[rVV10] LuAu2 in I4/mmm: lattice constant a = 3.705 Å, lattice constant c = 9.071 Å; vs measured: a = 3.623, c = 8.875 Å (MoSi2 type)
[r²SCAN] Cs2KRbAu4Se4 in Imm2: lattice constant a = 6.995 Å, lattice constant b = 13.75 Å, lattice constant c = 8.616 Å, density = 5.988 g/cm³, mean distance to the nearest neighbour = 2.795 Å, shortest distance from Se to its first shell of neighbours = 2.432 Å
[r²SCAN] tetragonal SnZnTi6 in P4/mmm, -3% uniaxial strain along [001]: lattice constant a = 4.114 Å, lattice constant c = 15.97 Å, density = 5.791 g/cm³, mean distance to the nearest neighbour = 2.850 Å, shortest distance from Zn to its first shell of neighbours = 2.809 Å, longest distance from Zn to its first shell of neighbours = 2.909 Å
[PBEsol] triclinic Nb2Ta2V in P-1: lattice constant a = 2.817 Å, lattice constant b = 4.553 Å, lattice constant c = 6.969 Å, density = 11.88 g/cm³, mean distance to the nearest neighbour = 2.726 Å, mean distance from V to its 14 nearest neighbours = 2.954 Å
[r²SCAN+D3(BJ)] triclinic C6H9N5Pd in P-1: lattice constant a = 6.730 Å, lattice constant b = 7.240 Å, lattice constant c = 8.716 Å, density = 2.124 g/cm³, mean distance to the nearest neighbour = 1.144 Å, shortest distance from H to its first shell of neighbours = 1.016 Å; vs measured: a = 6.906, b = 7.371, c = 8.784 Å (150 K, X-ray diffraction, on the paper's own axes)
[r²SCAN] NiAs-type aluminum phosphide: lattice constant a = 3.597 Å, lattice constant c = 5.707 Å, density = 3.009 g/cm³, mean distance to the nearest neighbour = 2.520 Å, shortest distance from Al to its first shell of neighbours = 2.520 Å, longest distance from Al to its first shell of neighbours = 2.520 Å; vs measured: AlP (cubic, F-43m): density = 2.4 g/cm³ (300 K)
[r²SCANh] perovskite europium manganite: lattice constant a = 5.480 Å, lattice constant b = 7.639 Å, lattice constant c = 5.377 Å; vs measured: a = 5.866, b = 7.448, c = 5.34 Å (diffraction, on the paper's own axes)
[r²SCAN] monoclinic Zn2Be2TeSe3 in Pm, -1% biaxial strain in the (100) plane: lattice constant a = 6.476 Å, lattice constant b = 3.844 Å, lattice constant c = 6.718 Å, density = 5.098 g/cm³, mean distance to the nearest neighbour = 2.324 Å, shortest distance from Se to its first shell of neighbours = 2.250 Å
[r²SCAN] rhombohedral BiK2RbI6 in R3, point defect Sr_K (site 1 of 2), 1 in 8: lattice constant a = 8.671 Å, lattice constant c = 23.12 Å, mean distance from the doped site to its 6 nearest neighbours = 3.310 Å, change in volume per atom = -0.031 %
[SCAN] zincblende cadmium telluride in F-43m: lattice constant a = 6.531 Å; vs measured: a = 6.481 Å (zincblende, 298 K)
[HSE06] CsLaSTe in R3m, Lu substituting for La, 1 in 13: lattice constant a = 4.496 Å, lattice constant c = 25.58 Å, mean distance from the doped site to its 6 nearest neighbours = 2.936 Å, change in volume per atom = -1.003 %
[HSE06] rhombohedral CdNaI3 in R-3, -1% biaxial strain in the (0001) plane: lattice constant a = 7.637 Å, lattice constant c = 21.86 Å, density = 4.657 g/cm³, mean distance to the nearest neighbour = 3.017 Å, shortest distance from Cd to its first shell of neighbours = 2.981 Å, longest distance from Cd to its first shell of neighbours = 3.029 Å
[PBEsol] Al2CoTi, film with its surfaces parallel to the (11-20) planes, about 8 Å thick (on the ordered crystal's own axes): lattice constant a = 4.789 Å, lattice constant b = 8.669 Å, mean distance to the nearest neighbour = 2.466 Å, height between the outermost atoms = 7.051 Å
[vdW-DF2] Heusler SnMnNi2: lattice constant a = 6.221 Å; vs measured: a = 6.06 Å (diffraction)
[RPBE] cubic ZnLi2Ge in F-43m: lattice constant a = 6.251 Å; vs measured: a = 6.114 Å (cubic, single crystal, 173 K, single-crystal X-ray diffraction)
[r²SCAN+rVV10] orthorhombic Mn2BiO5 in Pbam: lattice constant a = 7.476 Å, lattice constant b = 8.542 Å, lattice constant c = 5.719 Å; vs measured: a = 7.53, b = 8.528, c = 5.754 Å (orthorhombic Pbam, phase P1 (magnetic ground state), 10 K, synchrotron powder XRD, on the paper's own axes)
[r²SCAN+rVV10] rhombohedral Cd3GeI8 in R-3m, +1% biaxial strain in the (0001) plane: lattice constant a = 8.566 Å, lattice constant c = 20.62 Å, density = 5.418 g/cm³, mean distance to the nearest neighbour = 3.004 Å, shortest distance from Cd to its first shell of neighbours = 2.998 Å, longest distance from Cd to its first shell of neighbours = 3.007 Å
[r²SCAN] tetragonal Al2ZrSi in I-4m2: lattice constant a = 3.898 Å, lattice constant c = 8.644 Å, density = 4.381 g/cm³, mean distance to the nearest neighbour = 2.756 Å
[PBEsol] trigonal Al2Cu3Ni3 in P3m1: lattice constant a = 2.606 Å, lattice constant c = 16.03 Å
[r²SCAN] monoclinic Sn2CuAu7Ag in Cm, -1.5% uniaxial strain along [100]: lattice constant a = 14.41 Å, lattice constant b = 4.395 Å, lattice constant c = 6.505 Å, density = 14.41 g/cm³, mean distance to the nearest neighbour = 2.726 Å, shortest distance from Ag to its first shell of neighbours = 2.792 Å
[BLYP] Ni4B3 in Pnma: lattice constant a = 12.161 Å, lattice constant b = 3.024 Å, lattice constant c = 6.704 Å; vs measured: a = 11.954, b = 2.982, c = 6.568 Å (diffraction, on the paper's own axes)
[r²SCAN] orthorhombic silver thiophosphate (Ag3PS4) in Pmn21: lattice constant a = 7.632 Å, lattice constant b = 6.879 Å, lattice constant c = 6.533 Å; vs measured: a = 7.638, b = 6.853, c = 6.498 Å (single crystal, 296 K, single-crystal XRD, on the paper's own axes)
[r²SCAN] trigonal Ge6SiC in P3m1: lattice constant a = 3.813 Å, lattice constant c = 12.54 Å, density = 5.003 g/cm³, mean distance to the nearest neighbour = 2.264 Å, shortest distance from Si to its first shell of neighbours = 2.355 Å, longest distance from Si to its first shell of neighbours = 2.386 Å
[r²SCAN] rhombohedral CuRb2Cs3Sb2 in R-3m: lattice constant a = 6.353 Å, lattice constant c = 29.02 Å